DFT results

Within r2SCAN meta-GGA, Sr3Gd4O9 (R3) (at 300 K) is found to have a lattice thermal conductivity within one 100 nm grain (a) of 1.7 W/(m K), a lattice thermal conductivity within one 100 nm grain (b) of 1.7 W/(m K) and a lattice thermal conductivity within one 100 nm grain (c) of 1.4 W/(m K).
NaBC (P6_3/mmc) was studied in the study of doping limits (r2SCAN+rVV10, against HSE06's band edges), where its n-type doping limit below the conduction-band bottom equals 0.81 eV and its p-type doping limit above the valence-band top equals -0.25 eV.
Within optB88-vdW, TaTiSi2 (Amm2) (on the lattice of ZrTiSi2) is found to have a density of states within about 0.2 eV of the Fermi level of 0.698 states/eV per atom and a mean Fermi velocity of 3.568 10⁵ m/s.
C8H8Cl2CuNO2 (P-1) was studied in r2SCAN+rVV10 shifted to the HSE06 gap, where its refractive index at 589 nm (at 31° from c) equals 1.79, its refractive index at 589 nm (at 29° from b) equals 1.87 and its refractive index at 589 nm (at 50° from a) equals 2.18.
Within r2SCAN shifted to the HSE06 gap, double perovskite Sr2NdSbO6 is found to have a refractive index at long wavelengths of 1.88, an electronic permittivity of 3.54, a refractive index at 589 nm of 1.91, a birefringence at long wavelengths of 0.013, a birefringence at 589 nm of 0.014 and a Abbe number of 45.
Within BEEF-vdW, PrLuSe3 (Cmcm) is found to have a volume of 27.1 Å³/atom. As measured, PrLuSe3 (Cmcm) has a volume of 25.67 Å³/atom (193 K, diffraction).
Within r2SCAN meta-GGA, NaCd4P3 (R-3m) is found to have an electron density of states mass of 0.082 m_e, an effective density of conduction states at 300 K of 5.9e+17 per cm³, a distance to the next conduction band of 0.72 eV, a hole mass of 0.53 m_e, a hole density of states mass of 0.97 m_e and an effective density of valence states at 300 K of 2.4e+19 per cm³.
Within r2SCAN meta-GGA, dibarium magnesium disilicate (Ba2MgSi2O7) (P-42_1m) is found to have an electronic permittivity of 2.82, an ionic permittivity of 5.01, a refractive index of 1.68, a birefringence of 0.030, a reflectance below the gap of 0.064 and an electronic polarisability of 16.5 Å³ per formula unit.
Within r2SCAN meta-GGA, trigonal PuGa3 is found to have a mean Bader charge (Pu) of 1.11 e and a mean Bader charge (Ga) of -0.37 e.
Na3P3O6N3H3·H2O (C2) was studied in r2SCAN meta-GGA, where its bulk over shear modulus equals 1.88, its longitudinal sound speed equals 5.36 km/s, its transverse sound speed equals 2.99 km/s, its mean sound speed equals 3.33 km/s, its Debye temperature equals 452 K and its minimum lattice thermal conductivity equals 1.3 W/(m K).
RbMnAs (P4/nmm) was studied in r2SCAN+rVV10 shifted to the HSE06 gap, where its refractive index at 589 nm (across c) equals 3.41 and its refractive index at 589 nm (along c) equals 3.02.
YMg2Pt9 (R-3m) was studied in r2SCAN meta-GGA, where its interband ε2 (3 eV) equals 12 and its interband ε2 (5 eV) equals 6.2.